Calculations on Na₄SrSi₃O₉ [R32] with HSE06 yield an electronic dielectric constant of 2.45, an index of refraction (n) of 1.57, a double refraction of 0.008, a below-bandgap Fresnel reflectance of 0.049 and an electronic polarisability of 17.1 Å³ per formula unit.
Calculations on BaMo(PO4)2 [P-1] with r2SCAN+U and HSE06 yield an electronic dielectric constant of 3.11, a vibrational part of the static dielectric constant of 7.85, an index of refraction (n) of 1.76, a double refraction of 0.081, a below-bandgap Fresnel reflectance of 0.076 and an electronic polarisability of 16.8 Å³ per formula unit.
Calculations on barium orthosilicate [I4̄3d] with r2SCAN0 yield an electronic dielectric constant of 3.11, a frequency of the lowest Γ-point optical mode of -95 cm⁻¹ and a wavenumber of the highest vibrational mode at the Brillouin zone center with TO–LO splitting of 965 cm⁻¹.
With HSE06, we obtain for SnVO(PO₄) [P1̄] an electronic dielectric constant of 4.19, an index of refraction (n) of 2.05, a double refraction of 0.112, a below-bandgap Fresnel reflectance of 0.118 and an electronic polarisability of 12.5 Å³ per formula unit.
Calculations on MnC₁₂N₄H₈Se₂Cl₂ [P1̄] with r2SCAN+rVV10 and HSE06 yield an electronic dielectric constant of 3.40, a vibrational part of the static dielectric constant of 1.29, an index of refraction (n) of 1.84, a double refraction of 0.423, a below-bandgap Fresnel reflectance of 0.088 and an electronic polarisability of 37.1 Å³ per formula unit.
Calculations on NaBi₃S₅ [C2/m] with r2SCAN yield an electronic dielectric constant of 10.62.
Calculations on NaCo(SO4)F·2H2O [P21/m] with r2SCAN+U and HSE06 yield an electronic dielectric constant of 2.35, a vibrational part of the static dielectric constant of 4.41, an index of refraction (n) of 1.53, a double refraction of 0.040, a below-bandgap Fresnel reflectance of 0.044 and an electronic polarisability of 10.1 Å³ per formula unit.
With r2SCAN and r2SCAN+rVV10, we obtain for calcium hexafluorophosphate [P4̄m2] (remark: has imaginary modes) an electronic dielectric constant of 1.86, an index of refraction (n) of 1.36, a double refraction of 0.004, a below-bandgap Fresnel reflectance of 0.024, an electronic polarisability of 10.1 Å³ per formula unit and an ω_LO,max of 978 cm⁻¹.
Calculations on Cu₃NbTe₃S [R3m] with r2SCAN and r2SCAN+rVV10 yield an electronic dielectric constant of 8.71, a vibrational part of the static dielectric constant of 0.32, an index of refraction (n) of 2.95, a double refraction of 0.165, a below-bandgap Fresnel reflectance of 0.244 and an electronic polarisability of 33.5 Å³ per formula unit.
Calculations on 6H-Ba₃YRu₂O₉ with HSE06 yield an electronic dielectric constant of 5.55, an index of refraction (n) of 2.36, a double refraction of 0.500, a below-bandgap Fresnel reflectance of 0.163 and an electronic polarisability of 31.5 Å³ per formula unit.
Calculations on Mn₂Si(P₂O₇)₂ [C2/c] with r2SCAN+U and HSE06 yield an electronic dielectric constant of 2.55, a vibrational part of the static dielectric constant of 3.71, an index of refraction (n) of 1.60, a double refraction of 0.015, a below-bandgap Fresnel reflectance of 0.053 and an electronic polarisability of 21.4 Å³ per formula unit.
With HSE06, we obtain for Cs2KCrF6 [Fm-3m] an electronic dielectric constant of 2.25, an index of refraction (n) of 1.50, a double refraction of 0.000, a below-bandgap Fresnel reflectance of 0.040 and an electronic polarisability of 12.7 Å³ per formula unit.
With r2SCAN and HSE06, we obtain for Ca2LaRuO6 [Pc] an electronic dielectric constant of 4.67, a vibrational part of the static dielectric constant of 16.5, an index of refraction (n) of 2.16, a double refraction of 0.047, a below-bandgap Fresnel reflectance of 0.135 and an electronic polarisability of 17.4 Å³ per formula unit.
Calculations on ZnNi₄O₅ [Immm] with r2SCAN+U and HSE06 yield an electronic dielectric constant of 4.94, a vibrational part of the static dielectric constant of 8.41, an index of refraction (n) of 2.22, a double refraction of 0.012, a below-bandgap Fresnel reflectance of 0.144 and an electronic polarisability of 12.6 Å³ per formula unit.
With r2SCAN and HSE06, we obtain for La₂MnZrS₆ [P2₁/c] an electronic dielectric constant of 7.20, a vibrational part of the static dielectric constant of 18.8, an index of refraction (n) of 2.68, a double refraction of 0.096, a below-bandgap Fresnel reflectance of 0.209 and an electronic polarisability of 36.5 Å³ per formula unit.
Measurements on HfTiO4 (orthorhombic, Pbcn) find a refractive index of 2.2 (film, at 550 nm, annealed, XPS Hf:Ti 0.38:0.62). Calculations on hafnium titanate [I4₁/a] with r2SCAN yield an electronic dielectric constant of 5.32, a vibrational part of the static dielectric constant of 22.8, an index of refraction (n) of 2.31, a double refraction of 0.180, a below-bandgap Fresnel reflectance of 0.156 and an electronic polarisability of 8.97 Å³ per formula unit.
With HSE06, we obtain for RhSnRuO₆ [P4₂nm] an electronic dielectric constant of 8.77, an index of refraction (n) of 2.96, a double refraction of 0.027, a below-bandgap Fresnel reflectance of 0.245 and an electronic polarisability of 17.1 Å³ per formula unit.
Calculations on BaAg₂SiF₈ [P2/m] with HSE06 yield an electronic dielectric constant of 2.28, an index of refraction (n) of 1.51, a double refraction of 0.025, a below-bandgap Fresnel reflectance of 0.041 and an electronic polarisability of 12.7 Å³ per formula unit.
Experiment gives SiC (P63mc) an electronic permittivity of 6.56 (4H, in the basal plane) and a refractive index of 2.7 (4H). Experiment gives SiC (4-layer polytype, P63mc) a size of the birefringence of 0.0543 (doped, at 584 nm, interference fringes in a prism). With HSE06, we obtain for 4H-silicon carbide [P6₃mc] an electronic dielectric constant of 6.47, an index of refraction (n) of 2.54, a double refraction of 0.044, a below-bandgap Fresnel reflectance of 0.190 and an electronic polarisability of 3.18 Å³ per formula unit.
Calculations on Li2Mg2Si4O11 [P-1] with r2SCAN yield an electronic dielectric constant of 2.60, a vibrational part of the static dielectric constant of 5.95, an index of refraction (n) of 1.61, a double refraction of 0.016, a below-bandgap Fresnel reflectance of 0.055 and an electronic polarisability of 16.9 Å³ per formula unit.
With r2SCAN and r2SCAN+rVV10, we obtain for AgSbSeS [R3m] an electronic dielectric constant of 10.1, a vibrational part of the static dielectric constant of 7.25, an index of refraction (n) of 3.18, a double refraction of 0.669, a below-bandgap Fresnel reflectance of 0.272 and an electronic polarisability of 19.0 Å³ per formula unit.
With HSE06, we obtain for BaSrMgP₂ [Cmc2₁] an electronic dielectric constant of 7.15, an index of refraction (n) of 2.67, a double refraction of 0.069, a below-bandgap Fresnel reflectance of 0.208 and an electronic polarisability of 22.7 Å³ per formula unit.
Calculations on InAlO₃ [P6₃/mmc] with HSEsol yield an electronic dielectric constant of 3.50, a frequency of the lowest Γ-point optical mode of 97 cm⁻¹ and a wavenumber of the highest vibrational mode at the Brillouin zone center with TO–LO splitting of 804 cm⁻¹.
With HSE06, we obtain for Cs2MnV2O6Br2 [Cmm2] an electronic dielectric constant of 3.20, an index of refraction (n) of 1.79, a double refraction of 0.085, a below-bandgap Fresnel reflectance of 0.080 and an electronic polarisability of 29.2 Å³ per formula unit.
With r2SCAN, we obtain for rhombohedral dysprosium oxyfluoride an electronic dielectric constant of 3.26, a vibrational part of the static dielectric constant of 8.99, an index of refraction (n) of 1.81, a double refraction of 0.060, a below-bandgap Fresnel reflectance of 0.083 and an electronic polarisability of 4.01 Å³ per formula unit.
In experiments on Sr2SiO4 (phase not stated), the refractive index is 1.7275 (at 589 nm, least principal value). Calculations on strontium orthosilicate [Fddd] with r2SCAN yield an electronic dielectric constant of 2.91, a vibrational part of the static dielectric constant of 5.31, an index of refraction (n) of 1.70, a double refraction of 0.005, a below-bandgap Fresnel reflectance of 0.068 and an electronic polarisability of 9.80 Å³ per formula unit.
Calculations on Mn₂GaCr₃S₈ [R3̄m] with HSE06 yield an electronic dielectric constant of 7.18, an index of refraction (n) of 2.68, a double refraction of 0.053, a below-bandgap Fresnel reflectance of 0.208 and an electronic polarisability of 41.9 Å³ per formula unit.
Calculations on YPS [Pnma] with r2SCAN yield an electronic dielectric constant of 10.7, a vibrational part of the static dielectric constant of 7.26, an index of refraction (n) of 3.27, a double refraction of 0.426, a below-bandgap Fresnel reflectance of 0.283 and an electronic polarisability of 11.0 Å³ per formula unit.
With r2SCAN and r2SCAN+rVV10, we obtain for Ca₆Sb₂AsP [P2₁/c] an electronic dielectric constant of 7.76, a vibrational part of the static dielectric constant of 12.0, an index of refraction (n) of 2.79, a double refraction of 0.061, a below-bandgap Fresnel reflectance of 0.222 and an electronic polarisability of 51.2 Å³ per formula unit.
Calculations on Na₂(H₂SeO₃)(SeO₄)·H₂O [Cmc2₁] with HSE06 yield an electronic dielectric constant of 2.49, an index of refraction (n) of 1.58, a double refraction of 0.040, a below-bandgap Fresnel reflectance of 0.050 and an electronic polarisability of 14.5 Å³ per formula unit.
Calculations on MnMoTeO6 [P21212] with HSE06 yield an electronic dielectric constant of 4.33, an index of refraction (n) of 2.08, a double refraction of 0.235, a below-bandgap Fresnel reflectance of 0.123 and an electronic polarisability of 15.1 Å³ per formula unit.
With HSE06, we obtain for Gd3InO6 [R-3] an electronic dielectric constant of 3.75, an index of refraction (n) of 1.94, a double refraction of 0.025, a below-bandgap Fresnel reflectance of 0.102 and an electronic polarisability of 17.2 Å³ per formula unit.